Zr2V3W [R-3m]; r2SCAN; states at the Fermi level 1.37 per eV per atom
wurtzite CdTe [P6_3mc, no. 186]; HSE06; computed band gap 1.61 eV; vs experiment: CdTe (wurtzite, P63mc): band gap = 1.53 eV (nanostructure, micro-photoluminescence)
Na3SrEu2Bi3 [Amm2]; r²SCAN+rVV10 shifted to the HSE06 gap; refractive index at 589 nm (along a) 3.58; refractive index at 589 nm (along b) 3.44; refractive index at 589 nm (along c) 3.44
Cu8GeS6 [Pmn21]; HSE06; computed band gap 1.81 eV
triclinic Sn5Mn3Cl16 [P1, no. 1]; r²SCAN+U+rVV10; nearest neighbours (Mn–Cl) 2.49 Å; nearest neighbours (Sn–Cl) 2.58 Å
Mn4Rh5C [P42/m]; r2SCAN; volume 13.3 Å³/atom
Ca11(CN2)2N6 [P42/mnm], at 300 K; r2SCAN; frequency below which heat is carried in 100 nm grains (90%) 277 cm-1
orthorhombic CdCaSrP2 [Cmc2_1, no. 36], at 300 K; r²SCAN+rVV10; lattice thermal conductivity 2.7 W/(m K); isotopically pure lattice thermal conductivity 2.7 W/(m K); lattice thermal conductivity in 100 nm grains 1.8 W/(m K); lattice thermal diffusivity 1.7 mm²/s; isochoric heat capacity 1.57 MJ/(m³ K); heat capacity weighted anharmonic linewidth percent of frequency 2.1